Computed values

Task: estimate the DFT-r2SCAN result for Zn5Se4Te [I-4m2] (+1% biaxial strain in the (100) plane).
Answer: strain energy per atom 1.744 meV per atom and mean in-plane stress σ_∥ (positive = tensile) 1.161 GPa

Q: What does r²SCAN+rVV10 give for Tl3AsS4 fangite?
A: The volume is 27.2 Å³ per atom.
When it is measured, the volume is 27.39 Å³/atom (diffraction).

Q: What does DFT-r2SCAN give for Ru5Al3 [P-6m2]?
A: The crystal density is 8.674 g/cc, the ⟨d_NN⟩ is 2.618 Å, the unit-cell parameter a is 2.756 Å, the cell parameter along the c axis is 17.06 Å and the mean bond length between the Al site and its 12 nearest neighbours is 2.743 Å.

Task: estimate the DFT-r2SCAN result for Fe11Co5 [P4/mmm].
Answer: formation energy -0.15 eV per atom

Task: estimate the r²SCAN+rVV10 result for C19H14Cl2O3 [P2_1].
Answer: E_hull 235 meV per atom, cohesive energy E_c 5.17 eV per atom and crystal density 1.51 g/cc

Task: estimate the DFT (LDA) result for the (001) surface of orthorhombic PtSi [Pnma] (11.8 Å film).
Answer: near-Fermi-level density of states (DOS, window half-width ≈ 0.2 eV) 0.299 states/eV per atom

Q: What does r²SCAN+rVV10 give for Rb3LaHo2Se6 [C2/m]?
A: The V_zz(La) is 5.21 ×10²¹ V/m², the EFG asymmetry parameter η at the La site is 0.04, the magnitude of e²qQ/h at the La site is 25.9 MHz and the max. NQR freq. (La) is 5.56 MHz.

Task: estimate the evGW0@r²SCAN result for Ba3HfZr2O9 [P-3m1] (under +3.38% shear between [0001] and [11-20]).
Answer: calculated band gap 4.95 eV

Task: estimate the DFT-r2SCAN result for LaAlWO6 [P312].
Answer: static ε_r 26.8

Task: estimate the DFT-r2SCAN result for AgAuSe2 [P21/c].
Answer: avg. Im ε_inter for λ from 800 to 2500 nm 19

Q: What does DFT-r2SCAN give for the (10-10) surface of Yb2Sn [P63/mmc] (ending in half a plane of Yb over YbSn)?
A: The directionally averaged tensile surface stress is 0.4 N/m.

Q: What does r²SCAN with HSE06 band edges give for N(O) in La3CuO2S3 [Pnma] (Wyckoff position 4c at (0.23, 0.25, 0.99), growth conditions giving the defect its lowest formation energy) (remark: further charges may be stable)?
A: The E_f(q = -1, E_F = E_VBM) is 3.01 eV.